First-principles data

formula; space group; case; functional; volume per atom [Å^3/atom]; experimental value
Mn₇Br₁₃; P3; -; r²SCAN+U+rVV10; 27.0; -
PbScO₂F; Imma; -; r²SCAN; 13.9; -
yttrium oxyiodide (YOI); P4/nmm; -; r²SCAN+D4; 23.9; -
MgThN₂; P3m1; -; HSE06+D3; 15.6; -
Mo3Se4; R-3; -; GGA-PBEsol; 20.7; volume = 21.06 Å³/atom (diffraction)
Mn₂NiZnC; P4/mmm; -; r²SCAN; 11.9; -
Co₂ZrSi₂; I4/mmm; pressurized to 20 GPa; DFT-LDA; 11.9; -
Na₂Sn₃Br₈; P-4m2; -; r²SCAN+rVV10; 32.1; -
ScInN₂; R3m; -1.6% isotropic strain within the (0001) plane; MACE-MPA-0+D3(BJ) (machine-learned potential); 14.8; -
LaScGe; I4/mmm; -; r²SCAN; 26.1; -
cadmium cyanamide (CdCN₂); R-3m; -; optB88-vdW; 13.6; volume = 13.10 Å³/atom (diffraction)
SrPtIn₄; Cmcm; -; r²SCAN; 24.6; -
SrVMnB₆; Imm2; NM calculation; r²SCAN; 9.6; -
Pt2Sn3Sb3; R-3; -; r²SCAN; 26.2; -
2H-SnS2; P-3m1; -0.5% biaxial strain in the (0001) plane; PBE+D3; 23.2; -
Rh₂Si; Fm-3m; -; r²SCAN; 14.4; -
LiBe2F5; P21; -; r²SCAN+rVV10; 10.5; -
GdBrCl; P-3m1; -; r²SCAN+rVV10; 27.8; -
LuBeF5; Pnma; -; r²SCAN; 14.6; -
Au₃InSb₂; P6₃/mmc; -; r²SCAN+rVV10; 22.8; -
Li3FeMoO5; P-1; -; r²SCAN+U; 9.3; -
rock-salt TiC; Fm-3m; at 9 GPa; MEAM (force field); 10.4; TiC (Fm-3m) at ambient pressure: volume = 10.13 Å³/atom (diffraction)
A15 Ti3Hg; Pm-3n; -; GGA-PBEsol; 16.8; volume = 17.44 Å³/atom (diffraction)
tetragonal barium peroxide; I4/mmm; -; GGA-PBE; 17.2; volume = 16.52 Å³/atom (diffraction)
ZnSb₂; Pna2₁; -; r²SCAN+rVV10; 30.6; -
AlBN2; P3m1; -; PET-OMat-S (machine-learned potential); 8.4; -
TiMoCu₂; P-6m2; -; r²SCAN; 13.9; -
YNi2Si2; I4/mmm; -; GGA-PBEsol; 14.6; volume = 14.97 Å³/atom (diffraction)
Ta2NbN3; Imm2; -; GGA-PBEsol; 10.7; -
Cs₃PO₃Se; P2₁/m; -; r²SCAN; 26.0; -
Y2NiGe2; C2/m; -; r²SCAN; 19.7; -
TiSiC₂; P-4m2; -2% isotropic strain within the (110) plane; GGA-PBEsol; 11.4; -